Calculated properties

With GGA-PBEsol, we obtain for Mn2CuBe6 [P-3m1] an E_f of -0.14 eV atom⁻¹.
Calculations on trigonal Al2B2Na2O7 [P-31c] with r²SCAN yield a V/N of 11.8 Å3/atom. Experiment gives Al2B2Na2O7 (P-31c) a volume of 11.78 Å³/atom (diffraction).
Calculations on cubic Mo3Ti [Pm-3n] with GGA-PBEsol (remark: without LO-TO splitting) yield a highest optical phonon frequency at Γ of 288 cm^-1.
Calculations on cubic AuCo4Lu [F-43m] with r²SCAN yield a V/N of 13.8 Å3/atom.
With HSE06, we obtain for trigonal FeS (iron monosulfide) [P321] a calculated E_g of 2.42 eV. In experiments on FeS (P-62c), the band gap is 0.1 eV (p-type).
Calculations on monoclinic AsISe [P21/c] with HSE06 yield a calculated direct band gap of 2.21 eV.
With r²SCAN, we obtain for monoclinic F4O4Si3 [C2] a crystal density of 2.24 g cm⁻³, an energy above the convex hull of competing phases of 6 meV/atom and a cohesive energy of 5.81 eV atom⁻¹.
Calculations on tetragonal LuOsZnZr [P4/nmm] with r²SCAN yield a crystal density of 11.57 g cm⁻³, an energy above the convex hull of competing phases of 70 meV/atom, a cohesive energy of 5.33 eV atom⁻¹ and a density of states at the Fermi level of 0.59 per eV per atom.
With r²SCAN, we obtain for rhombohedral Ca3NiO6Tc [R-3c] an E_f of -2.42 eV atom⁻¹.
Calculations on cubic AlB3N4 [P-43m] (+2.25% shear strain between [110] and [001]) with GW (G0W0 from PBE) yield a calculated smallest valence-to-conduction band gap at the same k-point of 4.992 eV.
With r²SCAN, we obtain for orthorhombic BiOBr (bismuth(III) oxybromide) [Pnma] an E_f of -1.16 eV atom⁻¹. Experiment gives BiOBr (P4/nmm) a formation enthalpy of -297 kJ/mol.
With r²SCAN, we obtain for hexagonal Ca2H3O6Sb [P63cm] a V/N of 11.9 Å3/atom.
Calculations on vacancy-ordered double perovskite cesium titanium(IV) chloride with r2SCAN+U+rVV10 yield an E_f of -2.12 eV atom⁻¹. Measurements on Cs2TiCl6 (Fm-3m) find a formation enthalpy of -1797 kJ/mol.
With GGA-PBEsol, we obtain for Sc4N3S [R-3m] a ρ(300 K) of 17.1 μΩ cm.
With optB86b-vdW, we obtain for 1T-TaS2 [P-3m1] an E_f of -1.11 eV atom⁻¹. Experimentally, TaS2 (hexagonal) has a formation enthalpy of -354 kJ/mol (298 K).
With r²SCAN, we obtain for monoclinic LiPSe2 [Cc] a crystal density of 3.71 g cm⁻³ and a cohesive energy of 3.10 eV atom⁻¹.
With r²SCAN, we obtain for monoclinic N5Ti4 [C2/m] a net magnetization of 0.00 μB/atom.
With HSE06, we obtain for chalcopyrite copper indium disulfide a calculated direct band gap of 1.22 eV. As measured, it has a band gap of 1.5 eV (optical absorption and thermoreflectance).
With r2SCAN+rVV10, we obtain for monoclinic AgAuIn2Se4 [Pc] a calculated E_g of 1.27 eV.
Calculations on cubic F6KMoRb2 [Fm-3m] with r²SCAN yield an E_f of -2.91 eV atom⁻¹.
Calculations on NaCl-type strontium monotelluride with GGA-PBEsol yield a calculated E_g of 1.55 eV. When it is measured, the smallest direct gap is 3.6 eV (optical spectroscopy).
With GGA-PBE, we obtain for rhombohedral Au2Sr3Te2 [R-3m] a crystal density of 6.54 g cm⁻³, an energy above the convex hull of competing phases of 16 meV/atom, a cohesive energy of 3.55 eV atom⁻¹ and a density of states at the Fermi level of 0.10 per eV per atom.
Calculations on tetragonal CaSbSr [I4/mmm] with r²SCAN yield a net magnetization of 0.00 μB/atom.
Calculations on hexagonal CdO6Sb2 [P63/mcm] with GGA-PBEsol yield a net magnetization of 0.00 μB/atom.
With G0W0 with the Bethe-Salpeter equation (from r2SCAN), we obtain for monoclinic Ca3Na2O10Si3 [C2/c] a calculated G0W0+BSE optical gap of 6.84 eV, a G0W0-BSE energy of the first direct exciton of 6.94 eV and a calculated electron–hole binding energy counted in the optical gap E_opt of 0.91 eV.
With r²SCAN, we obtain for monoclinic In2O12TeTi3 [P2] a crystal density of 5.59 g cm⁻³, an energy above the convex hull of competing phases of 31 meV/atom and a cohesive energy of 5.49 eV atom⁻¹.
With r2SCAN+D4, we obtain for tetragonal H2S3Si2 [P-421c] a crystal density of 1.97 g cm⁻³ and an energy above the convex hull of competing phases of -19 meV/atom.
Calculations on monoclinic Ag2BKS3 [C2/c] with r2SCAN+rVV10 yield a net magnetization of 0.00 μB/atom.
Calculations on monoclinic CsCu3Se2 [C2/c] with HSE06 yield a net magnetization of 0.00 μB/atom.
Calculations on hexagonal ordered LaI0.5Br0.5 [P-6m2] with r2SCAN+rVV10 yield an E_f of -1.44 eV atom⁻¹.
With HSE06, we obtain for orthorhombic Fe3O4 (triiron tetraoxide) [Imma] a net magnetization of 0.57 μB/atom. Experiment gives Fe3O4 (inverse spinel, Fd-3m) a saturation moment per atom of 0.586 μB (low temperature).
Calculations on β-zirconium [Im-3m] with MEAM (force field) yield a V/N of 22.9 Å3/atom. When it is measured, the volume is 23.72 Å³/atom (diffraction).